First-principles data

We ran r²SCAN and r²SCAN+rVV10 on Sr2MgP2 (Cmc2_1, #36) (remark: signs depend on the cell's orientation) and found that its Pockels coefficient (r23) is 1.52 pm/V, its Pockels coefficient (r33) is -1.44 pm/V, its Pockels coefficient (r42) is 1.29 pm/V, its Pockels coefficient (r13) is 0.61 pm/V and its Pockels coefficient (r51) is 0.19 pm/V.

We ran DFT-r2SCAN on Ta2NbW2Si4 (C2/m) and found that its formation energy is -0.25 eV/atom.

In the lab, CuGaS2 (I-42d) shows a linear thermal expansion coefficient of 8 10⁻⁶/K (chalcopyrite, 295 K, X-ray diffraction) and a linear thermal expansion coefficient of 7.7 10⁻⁶/K. When chalcopyrite CuGaS2 is calculated with r²SCAN+rVV10, quasi-harmonic to first order, the mean linear thermal expansion at 300 K by r2SCAN is 8.6 10⁻⁶/K, the mean linear thermal expansion from 300 to 1000 K by r2SCAN is 9.5 10⁻⁶/K, the mean Grüneisen parameter at 300 K by r2SCAN is 1.12, the thermal pressure coefficient at 300 K by r2SCAN is 2.24 MPa/K, the thermal expansion along a at 300 K by r2SCAN is 9.7 10⁻⁶/K and the thermal expansion along b at 300 K by r2SCAN is 9.7 10⁻⁶/K.

When Ta2Ru2PtCo3 (C2/m, #12) is calculated with DFT-PBEsol, the lowest optical phonon at the zone centre (negative if imaginary) is 69.75 cm⁻¹, the electron-phonon coupling constant λ is 0.351 and the electrons' mean free path at 300 K is 5.596 nm.